Calculated properties

At the r2SCAN+rVV10 level, Mo4IrRhCo2 (space group P4/mmm) (1 + 1 superlattice) shows an electronic density of states near the Fermi level (within about 0.4 eV) of 0.615 states/eV per atom.
At the r2SCAN with HSE06 band edges level, a Dy atom occupying a Ca lattice site in lakargiite (CaZrO3) (in the growth that favours it most) (remark: further charges may be stable) shows a formation energy E_f of the defect with charge +1 for a Fermi level at the top of the valence band of -4.49 eV.
According to HSE06, chalcopyrite MgSiAs2 (space group I-42d) has a calculated bandgap energy of 1.81 eV. In the lab, it shows an optical gap of 1.83 eV (at an unstated temperature).
According to r2SCAN, SrF3 (space group Cmcm) has a mean atomic volume of 14.3 Å^3/atom.
According to r2SCAN, the (116) facet of Mg2SnAs2Se (space group I-4m2) has a surface ionisation energy of 5.50 eV.
At the r2SCAN level, NiSn2Te2F2 (space group P-4m2) shows a D_calc of 6.61 g/cc.
According to r2SCAN+rVV10 and r2SCAN, Cu4ZrTe4 (space group I-42m) has a frequency of the strongest Raman-active phonon of 201 cm^-1, a percent area of the most intense Raman band of 47, a Raman scattering efficiency S of the strongest mode of 9400 ×10⁻⁹ per cm per sr, a spectrally integrated Raman efficiency (all bands) of 20000 ×10⁻⁹ per cm per sr and an orientationally averaged clamped-ion permittivity of 10.35.
At the r2SCAN level, Ca5Ni2Sb (space group I4/mcm) shows a N(EF) of 0.51 per eV per atom.
According to r2SCAN, the (100) facet of Mn9Cu3Ga4 (space group P4/mmm) has a surface energy σ of 1.61 J m⁻².
According to r2SCAN+rVV10, Rb3La3US8 (space group R-3m) has a rubidium electric field gradient (Vzz) of -4.80 ×10²¹ V/m², an asymmetry parameter of the electric field gradient at Rb of 0.16, an abs(CQ) for Rb of 15.5 MHz, a frequency of the uppermost Rb NQR line of 7.78 MHz, a lanthanum electric field gradient (Vzz) of 8.39 ×10²¹ V/m² and an asymmetry parameter of the electric field gradient at La of 0.24.
At the PBEsol level, elpasolite Cs2KCuF6 (-2.4% biaxial strain in the (111) plane) shows a frequency of the lowest Γ-point optical mode (negative values denote imaginary frequencies) of 60.79 cm^-1.
According to r2SCAN, La5AlSi2O13 (space group Pm) has an elastic stiffness C44 of 49.7 GPa, an elastic stiffness C55 of 56.9 GPa, an elastic stiffness C66 of 53.1 GPa, an elastic stiffness C15 of -0.6 GPa, an elastic stiffness C25 of 0.8 GPa and an elastic stiffness C35 of 0.9 GPa.
At the r2SCAN level, NbV2Mo3 (space group C2/m) shows a frequency of the lowest Γ-point optical mode (negative values denote imaginary frequencies) of 183.2 cm^-1.
According to r2SCAN+rVV10 with HSE06 band edges, a tetragonal Y2BiO2 (101) contact on vacancy-ordered double perovskite Cs2ZrCl6 (100) (remark: this method failed a lab check: a barrier's change between two metals on one substrate) has an n-type Schottky barrier of 0.34 eV and a p-type Schottky barrier of 4.58 eV.
At the r2SCAN+rVV10 level, CrTiTe4 (space group C2/m) shows an area-normalized exfoliation energy of 21.8 meV/Å^2 and an exfoliation energy without dispersion correction of 5.47 meV/Å^2.
At the r2SCAN+rVV10 level, C49 ZrSi2 (010) deposited on SiO2 (001) [P41212] shows a shortest nearest-neighbour distance across the interface of 1.99 Å.
At the r2SCAN level, Nb5N6 (space group C2/m) shows a mean atomic volume of 11.2 Å^3/atom. In the lab, Nb5N6 (P63/mcm) shows a volume of 11.02 Å³/atom (diffraction).
At the HSE06 level, Cs2GeO2Se (space group P21/m) shows a calculated bandgap energy of 3.27 eV.
According to HSE06, Co3RuS8 (space group R-3) has a calculated bandgap Eg for a single spin orientation of 2.66 eV.
According to r2SCAN, Ba2RuN2 (space group I4/mmm) has a frequency of the lowest Γ-point optical mode (negative values denote imaginary frequencies) of 74.05 cm^-1.
According to r2SCAN, Sr3Au2Sn3 (space group Cmcm) has a plasma energy of 3.01 eV, a vF,rms of 4.91 ×10⁵ m/s, a product of resistivity and mean free path of 28.1 ×10⁻¹⁶ Ω m², a smallest intraband plasma frequency of 2.43 eV, a plasma frequency along the direction where it is highest of 3.84 eV and a product of resistivity and electron mean free path along the most favourable axis of 17.7 ×10⁻¹⁶ Ω m².
According to rev-vdW-DF2, ZrSeTe (space group P-1) has an enthalpy of formation of -1.13 eV atom⁻¹.
According to r2SCAN, VW2Mo (space group Fm-3m) has an optical dielectric constant (real part, 633 nm) of 0.67 and a dielectric loss factor ε″ at 633 nm wavelength of 26.
According to r2SCAN shifted to the HSE06 gap, NaCuS2 (space group Pnnm) has a direct absorption onset at α = 10 μm⁻¹ of 2.05 eV and a photovoltaic efficiency limit of a 0.5 μm film from direct optical transitions of 15.1 %.